DFT results

hexagonal LiPt (P-6m2) by PBEsol -> ρλ along the c-axis 29.90 10⁻¹⁶ Ω m²
hexagonal YPbH2 (P6_3/mmc) by r2SCAN -> cell volume per atom 16.6 Å³ per atom
cubic TiIr2Zn (Fm-3m) by r2SCAN -> magnetization M 0.00 μB/atom
zinc blende ZnS, at 6 gigapascals by PBE0@PBE -> computed bandgap 4.49 eV [experimental value: ZnS (F-43m) at ambient pressure: band gap = 3.7 eV (295 K, optical transmission)]
triclinic Si2N2H3Cl13 (P1) by r²SCAN+rVV10 -> mass per unit volume 1.96 g cm⁻³, energy relative to competing phases 190 meV per atom, cohesive energy Ec 2.94 eV per atom
hexagonal La3Al (P6_3/mmc) by r2SCAN (remark: the magnetic order is undecided) -> largest atomic magnetic moment 0.18 Bohr magnetons, magnetic polarization J 0.08 T, magnitude of the spin polarization at the Fermi level 0.0 %, E(lowest non-FM order) − E(FM) 3 meV per magnetic atom
hexagonal LiSrP (P6_3/mmc) by r²SCAN+rVV10 -> large-polaron mass m_pol (electrons) 0.589 m_e, Fröhlich coupling constant for electrons 1.37, large electron polaron binding energy 47.2 meV, Fröhlich αh 1.24, large hole polaron binding energy 42.5 meV, mean LO-phonon energy ELO 34 meV
BiMgO2I (P4mm) by PBE -> mass per unit volume 6.04 g cm⁻³, energy relative to competing phases 72 meV per atom, cohesive energy Ec 3.89 eV per atom
hexagonal HfMo3N4 (P-6m2) by r2SCAN -> lowest zone-center optical phonon frequency (negative if imaginary) 80.64 1/cm
cubic UTc3C (Pm-3m) by r2SCAN -> heat of formation -0.22 eV per atom
double perovskite Ba2InSbO6 by PBEsol -> cell volume per atom 14.2 Å³ per atom
monoclinic SmCuS2 (P2_1/c) by r2SCAN -> cell volume per atom 19.4 Å³ per atom [experimental value: volume = 19.29 Å³/atom (diffraction)]
CaCl2 (Fm-3m) by HSE06@PBE -> computed minimum direct band gap 6.389 eV [experimental value: CaCl2 (Pnnm): band gap = 10.5 eV (single crystal, XPS and quantum yield)]
Li2MgSn (F-43m) by r²SCAN+rVV10 -> mass per unit volume 3.39 g cm⁻³, energy relative to competing phases -4 meV per atom, cohesive energy Ec 2.53 eV per atom, electronic DOS g(EF) 0.03 per eV per atom
monoclinic U2SiSb (C2/m) by r2SCAN (remark: the magnetic order is undecided) -> magnetization M 0.00 μB/atom
rhombohedral Rb2Cd2W3O12 (R3) by r2SCAN -> mass per unit volume 5.44 g cm⁻³, energy relative to competing phases 78 meV per atom, cohesive energy Ec 5.35 eV per atom